Q: What does r2SCAN meta-GGA give for carbon dioxide (CO₂) (C222₁) (remark: without LO-TO splitting)?
A: The ω_max(Γ) is 1255 cm^-1.
In experiments on CO2 (alpha-CO2 (cubic), Pa-3), the highest zone-centre phonon is 2344 cm⁻¹ (film, 65 K, infrared transmission spectroscopy).

Task: estimate the r2SCAN meta-GGA result for Zr₂AgCd (P4/mmm) (remark: without LO-TO splitting).
Answer: ω_max(Γ) 168 cm^-1

Q: What does r2SCAN+rVV10 give for C₁₂H₈Br₂MnN₄ (Pnnm) (remark: has imaginary modes; without LO-TO splitting)?
A: The ω_max(Γ) is 3224 cm^-1.

Task: estimate the r2SCAN+rVV10 result for ordered MgTe₀.₅Se₀.₅ (Cm) (remark: without LO-TO splitting).
Answer: ω_max(Γ) 302 cm^-1

Q: What does PET-MAD-S 1.6 (machine-learned potential) give for Hf₂AgCu (P4mm) (remark: without LO-TO splitting)?
A: The ω_max(Γ) is 165 cm^-1.

Q: What does SevenNet-0 (machine-learned potential) give for Sr₄Hf₃RuO₁₂ (P4/mmm) (remark: without LO-TO splitting)?
A: The ω_max(Γ) is 758 cm^-1.

Task: estimate the r2SCAN+rVV10 result for Ba2MnZrSe5 (Cmc21) (remark: without LO-TO splitting).
Answer: ω_max(Γ) 269 cm^-1

Task: estimate the r2SCAN meta-GGA result for Fe₂CrCSn (P4/mmm) (remark: without LO-TO splitting).
Answer: ω_max(Γ) 583 cm^-1

Task: estimate the SevenNet-l3i5 (machine-learned potential) result for Zr₃MoCo₂Cu₂ (P4mm) (remark: doubtful: it relaxed to a cell whose proportions differ from the given one's by over 8%; without LO-TO splitting).
Answer: ω_max(Γ) 248 cm^-1

Q: What does rVV10 give for monoclinic gallium telluride (C2/m) (+4.5% strain applied along the [010] axis) (remark: without LO-TO splitting)?
A: The ω_max(Γ) is 256 cm^-1.
As measured, unstrained GaTe (monoclinic, C2/m) has a highest zone-centre phonon of 283.8 cm⁻¹ (angle-resolved polarized Raman).

Task: estimate the r2SCAN+rVV10 result for Sr₂Ca₂Sb₂O (I4/mmm) (remark: without LO-TO splitting).
Answer: ω_max(Γ) 300 cm^-1

Q: What does r2SCAN meta-GGA give for Pb₃TiO₅ (P2₁) (remark: without LO-TO splitting)?
A: The ω_max(Γ) is 767 cm^-1.

Q: What does r2SCAN meta-GGA give for Na₂ZnSiS₂Se₂ (Fmm2) (remark: without LO-TO splitting)?
A: The ω_max(Γ) is 487 cm^-1.

Q: What does r2SCAN meta-GGA give for CaRh₂GaSi (I4mm) (remark: without LO-TO splitting)?
A: The ω_max(Γ) is 372 cm^-1.

Task: estimate the r2SCAN meta-GGA result for ordered InAs₀.₄Sb₀.₆ (R3m) ((112̄0) in-plane biaxial strain of +1.5%, no out-of-plane cell relaxation) (remark: without LO-TO splitting).
Answer: ω_max(Γ) 201 cm^-1

Q: What does r2SCAN meta-GGA give for Na₃BiS₄ (I4̄2m) (remark: without LO-TO splitting)?
A: The ω_max(Γ) is 326 cm^-1.

Q: What does r2SCAN meta-GGA give for W₈Hg (I4/mmm) (remark: without LO-TO splitting)?
A: The ω_max(Γ) is 217 cm^-1.

Task: estimate the r2SCAN meta-GGA result for PbUO4 (Pbcm) (remark: without LO-TO splitting).
Answer: ω_max(Γ) 743 cm^-1

Q: What does PET-OMat-S (machine-learned potential) give for CrFePt2 (I-4m2) (remark: without LO-TO splitting)?
A: The ω_max(Γ) is 219 cm^-1.

Task: estimate the MACE-MPA-0 (machine-learned potential) result for BaAgAu₂Zn (I4̄m2) (remark: without LO-TO splitting).
Answer: ω_max(Γ) 117 cm^-1

Task: estimate the PET-MAD-S 1.6 (machine-learned potential) result for Ga3Al2P2N3 (R3m) (remark: without LO-TO splitting).
Answer: ω_max(Γ) 711 cm^-1

Task: estimate the r2SCAN meta-GGA result for magnesium hexafluorotitanate (MgTiF₆) (R3̄) (remark: without LO-TO splitting).
Answer: ω_max(Γ) 666 cm^-1

Q: What does PET-OMat-S (machine-learned potential) give for Sr₃Hf₂Se₇ (I4/mmm) (remark: without LO-TO splitting)?
A: The ω_max(Γ) is 226 cm^-1.

Task: estimate the r2SCAN+rVV10 result for selenium (Se) (P3₂21) (remark: has imaginary modes; without LO-TO splitting).
Answer: ω_max(Γ) 276 cm^-1
As measured, Se (trigonal, P3121) has a highest zone-centre phonon of 237 cm⁻¹ (A1 Raman).

Task: estimate the SevenNet-l3i5+D3(BJ) (machine-learned potential) result for C₁₈H₁₂N₆NiS₄ (P1̄) (P = 1 GPa) (remark: without LO-TO splitting).
Answer: ω_max(Γ) 3285 cm^-1

Q: What does r2SCAN meta-GGA give for VCo3Al2 (P4/mmm) (on the lattice of VCo3Ga2) (remark: without LO-TO splitting)?
A: The ω_max(Γ) is 375 cm^-1.

Task: estimate the r2SCAN meta-GGA result for niocalite Ca₇NbSi₄O₁₇F (remark: without LO-TO splitting).
Answer: ω_max(Γ) 1063 cm^-1

Q: What does DFT (PBEsol) give for CrCo₅ (C2/m) (remark: doubtful; without LO-TO splitting)?
A: The ω_max(Γ) is 272 cm^-1.

Task: estimate the DFT (PBEsol) result for Ti₃MoCN₃ (Pmm2) (remark: without LO-TO splitting).
Answer: ω_max(Γ) 685 cm^-1

Q: What does r2SCAN meta-GGA give for BeIn₂S₄ (I4̄2m) (remark: without LO-TO splitting)?
A: The ω_max(Γ) is 533 cm^-1.

Task: estimate the r2SCAN+rVV10 result for ZnC2O4·2H2O (C2/c) (remark: without LO-TO splitting).
Answer: ω_max(Γ) 3502 cm^-1

Task: estimate the r2SCAN+rVV10 result for InSbS (Cm) (remark: without LO-TO splitting).
Answer: ω_max(Γ) 296 cm^-1